yttrium gallium oxide Y3GaO6 (Cmc2_1, #36)
functional: DFT-HSE06
lattice constant a: 8.831 Å
b lattice parameter: 11.09 Å
lattice constant c: 5.392 Å
volumetric mass density: 5.442 g/cc
mean NN distance: 2.027 Å
shortest Y–neighbor distance in the first coordination shell: 2.188 Å
measured: a = 8.843, b = 11.098, c = 5.398 Å (powder, 295 K, X-ray diffraction, on the paper's own axes)

CaZn6Si2 (P4/mmm)
functional: DFT-r2SCAN
real part of the dielectric constant at a wavelength of 633 nm: -9.3
imaginary part of the dielectric function at 633 nm: 27

Cs3Ca2PaS6 (C2/m)
functional: r²SCAN+rVV10
effective mass of holes in a direction inclined at 3° to [101]: 2.1 m_0
hole effective mass along the b axis: 3.1 m_0
effective mass of holes in a direction inclined at 7° to [10−1]: 3.1 m_0

intermetallic Ti6Nb2VZn3 (Cmmm, #65), under biaxial strain of -2.4% in the (001) plane
functional: DFT-HSE06
V/N: 16 Å3/atom

intermetallic Sr2MgRh4Bi3 (P-4m2, #115)
functional: DFT-r2SCAN
N(EF) including spin-orbit coupling: 0.60 per eV per atom

magnesium zinc oxide MgZn2O3 (Imm2, #44), N on the O site, 4d site at (0, 0.17, 0.75)
functional: r²SCAN with HSE06 band edges
emission FWHM at 300 K for hole capture in charge state -1: 0.48 eV

bismuth ruthenium oxide BiRuO5 (P1, #1)
functional: DFT-r2SCAN
net magnetization: 0.0 Bohr magnetons per atom

Cu5Sc5O13 (P1), (211) surface, ending in O over O and 2 O and, on the other side, ending in O over 3 O
functional: DFT-r2SCAN
mean specific surface energy: 0.90 J m-2
mean surface stress (fxx + fyy)/2 (tension positive): 1.6 N/m